Simulation summary

Compound & Symmetry & Case & experiment & Theory & Remark & Result \\
\hline
half-Heusler YPtSb & - & -2.25% uniaxial strain along [111] & unstrained YPtSb (F-43m): hole mobility = 300 cm²/(V s) (350 K, Hall mobility, Hall effect) & PBEsol on HSE06 bands + spin-orbit coupling & - & electron mobility at 300 K (mean over directions) 364.0 cm²/(V s); electron mobility at 300 K (along the stress) 291.0 cm²/(V s); electron mobility at 300 K (across the stress, on average) 400.5 cm²/(V s); hole mobility at 300 K (mean over directions) 3568 cm²/(V s); hole mobility at 300 K (along the stress) 5769 cm²/(V s); hole mobility at 300 K (across the stress, on average) 2468 cm²/(V s) \\
ZrPtGe & F-43m & at 1.5 GPa & - & PBEsol on HSE06 bands + spin-orbit coupling & - & electron mobility at 300 K (mean over directions) 66.94 cm²/(V s); hole mobility at 300 K (mean over directions) 183.5 cm²/(V s) \\
antifluorite Ca$_2$Sn & - & -2% uniaxial strain along [001] & - & PBEsol on HSE06 bands + spin-orbit coupling & - & electron mobility at 300 K (mean over directions) 147.5 cm²/(V s); electron mobility at 300 K (along the stress) 162.3 cm²/(V s); electron mobility at 300 K (across the stress, on average) 140.1 cm²/(V s); hole mobility at 300 K (mean over directions) 12.51 cm²/(V s); hole mobility at 300 K (along the stress) 17.56 cm²/(V s); hole mobility at 300 K (across the stress, on average) 9.980 cm²/(V s) \\
Y2ScInN4 & P4mm & - & - & PBEsol on HSE06 bands + spin-orbit coupling & doubtful & electron mobility at 300 K (mean over directions) 184.8 cm²/(V s); electron mobility at 300 K (in the basal plane) 276.6 cm²/(V s); electron mobility at 300 K (along c) 1.219 cm²/(V s); electron mobility at 300 K (in the strained plane, on average) 276.6 cm²/(V s); electron mobility at 300 K (normal to the strained plane) 1.219 cm²/(V s); hole mobility at 300 K (along c) 20.34 cm²/(V s) \\
ordered Ge$_{0.5}$Si$_{0.5}$C & P-4m2 & +1% biaxial strain in the (001) plane & - & PBEsol on HSE06 bands + spin-orbit coupling & doubtful & electron mobility at 300 K (mean over directions) 1333 cm²/(V s); electron mobility at 300 K (in the strained plane, on average) 1003 cm²/(V s); hole mobility at 300 K (mean over directions) 324.9 cm²/(V s); hole mobility at 300 K (in the strained plane, on average) 326.5 cm²/(V s); hole mobility at 300 K (normal to the strained plane) 321.7 cm²/(V s) \\